DFT results

DFT-PBEsol predicts that Ga3 Nb1 [I4/mmm, No. 139] has a volume of 15.4 Å³/atom. Experiment gives it a volume of 15.69 Å³/atom (diffraction).
WC predicts that Al1 Ge1 Mo1 [P3_212, No. 153] has a D(E) averaged from about 0.4 eV below to about 0.4 eV above E_F of 0.478 states/eV per atom.
DFT-PBEsol gives Al1 In2 N3 [I-4m2, No. 119] (+3.6% uniaxial strain along [001]) a lowest zone-center optical phonon frequency (negative if imaginary) of 98.41 1/cm, an average lattice thermal conductivity at 300 K of 69.06 W/m-K, an in-plane (⊥ c) lattice thermal conductivity at 300 K of 80.19 W/m-K and a direction-averaged lattice contribution to the thermal conductivity at 300 K with every element isotopically pure of 69.60 W/m-K.
hybrid DFT (HSE06) gives H6 Hf1 Na1 Re1 [P3m1, No. 156] a calculated direct band gap of 2.56 eV.
r²SCAN+rVV10 gives the Be1 Cu1 I1 Se1(001) surface [P-4m2, No. 115] a VBM depth below vacuum (semi-local functional) of 5.01 eV and a surface χ (semilocal DFT) of 3.18 eV.
DFT-PBEsol predicts that cubic cadmium telluride [F-43m, No. 216] (+2.25% biaxial strain in the (111) plane) (remark: without LO-TO splitting) has a maximum zone-center phonon frequency (no LO-TO splitting) of 138 1/cm. As measured, unstrained CdTe (F-43m) has a highest zone-centre phonon of 141 cm⁻¹ (Raman scattering).
PBEsol+DMFT at 600 K with a fixed double counting gives Fe2 Hg1 Pd1 Sc4 [R-3m, No. 166] (double counting: fixed, kelvin: 600) a magnetic-ion character at the poorer band edge in DMFT, set to 0 if gapless or if a wide band determines the gap of 0.0 %.
DFT (r2SCAN) gives Ag1 P1 Sr1 [P6_3/mmc, No. 194] an electron DOS mass of 0.91 m0, an electron effective mass in the lightest direction of 0.39 m0, a m*_e along the heaviest axis of 1.63 m0, an energy of the next band above the CBM at the same k-point, relative to the CBM of 0.58 eV, a hole DOS mass of 0.40 m0 and a hole effective mass in the lightest direction of 0.14 m0.